First-principles data

Calculations on an Al-on-Zn substitution (Al(Zn)) in 10H-ZnS (No. 186) (site 2a at 0 0 0.2, in the growth that favours it most) with r2SCAN with HSE06 band edges yield a defect formation energy at the valence band maximum (q = +1) of -2.04 eV, a defect formation energy at the valence band maximum (q = 0) of 1.30 eV and a defect formation energy at the valence band maximum (q = -1) of 5.17 eV. Calculations on rhombohedral Ga3Zn3Mo (No. 166) with DFT (r2SCAN) yield a total magnetic moment per atom of 0.00 μ_B/atom. Calculations on orthorhombic AlNb3B4 (No. 47) with DFT (r2SCAN) yield a shear modulus of 132 GPa, an E-modulus of 334 GPa, a Poisson ratio of 0.26, a crystallographic density D_x of 6.59 g/cm^3 and a modulus of hydrostatic compression of 233 GPa. With r2SCAN+U+rVV10, we obtain for monoclinic CrTlNa2Cl8 (No. 10) a density of states effective mass for electrons of 0.61 mₑ, a 300 K effective density of conduction-band states N_C of 1.2e+19 per cm³, a ΔE to next CB (same spin) of 2.31 eV, a separation between the spin-up and spin-down conduction band minima of 0.30 eV, an effective hole mass of 6.0 mₑ and a density-of-states mass m_d* for holes of 6.7 mₑ. With DFT (r2SCAN), we obtain for La2MnNiGe4 (Amm2) a C11 of 133 GPa, a C12 of 46.0 GPa, a C13 of 74.9 GPa, a C22 of 125 GPa, a C23 of 69.2 GPa and a C33 of 136 GPa. With DFT (r2SCAN), we obtain for orthorhombic ThAg2F6 (No. 71) a conduction-band effective mass along a of 0.57 mₑ, a m_e* along b of 0.58 mₑ and a m_e* along c of 0.59 mₑ. With r2SCAN+rVV10, we obtain for TaNSe (R-3m) an energy of exfoliation of 20.7 meV/Å^2, a per-atom exfoliation energy of 36 meV per atom and an ionisation energy I of the free-standing layer of 5.48 eV. With DFT (r2SCAN), we obtain for alpha-AlBaF5 a C11 of 51.1 GPa, a C12 of 39.6 GPa, a C13 of 14.1 GPa, a C22 of 85.6 GPa, a C23 of 39.7 GPa and a C33 of 133 GPa. With r2SCAN+U, we obtain for monoclinic FeNa3F6 (No. 14) an atomic volume of 12.3 Å^3/atom. In the lab, FeNa3F6 (P21) shows a volume of 12.60 Å³/atom (diffraction). Calculations on monoclinic InCu2Pd8 (No. 12) with DFT (r2SCAN) yield a ΔE_f of -0.22 eV atom⁻¹. With DFT (r2SCAN), we obtain for monoclinic CuNb5B3 (No. 6) a calculated bandgap of 0.00 eV. Calculations on rhombohedral ordered YTe0.5S0.5 (No. 160) with DFT (PBEsol) (remark: doubtful: the average over energy may be far from the value at the Fermi level itself, and can even change the other way) yield a density of electronic states g(E) within roughly 0.4 eV on either side of the Fermi level of 0.283 states/eV per atom. Calculations on monoclinic CdAg2SiSeS3 (No. 8) with DFT (r2SCAN) (remark: signs depend on the cell's orientation) yield a piezoelectric matrix element d11 (strain-charge form) of -0.2 pC/N, a piezoelectric matrix element d12 (strain-charge form) of 0.9 pC/N, a piezoelectric matrix element d13 (strain-charge form) of -0.1 pC/N, a piezoelectric matrix element d15 (strain-charge form) of 17.7 pC/N, a piezoelectric matrix element d24 (strain-charge form) of -14.3 pC/N and a piezoelectric matrix element d26 (strain-charge form) of -0.2 pC/N. With HSEsol, we obtain for rhombohedral ordered Mg0.5Hg0.5Te (No. 160) a calculated minimum vertical gap between the valence and conduction bands of 0.98 eV, a crystallographic density D_x of 5.95 g/cm^3 and a ΔE vs. competing phases of 9 meV per atom. Calculations on monoclinic Au2PdNd2 (No. 12) with DFT (r2SCAN) yield a crystallographic density D_x of 11.09 g/cm^3, a ΔE vs. competing phases of 0 meV per atom and a N(E_F) of 0.60 per eV per atom. Calculations on rhombohedral Ag6TlF12 (No. 148) with DFT (r2SCAN) yield a ΔE_f of -1.42 eV atom⁻¹.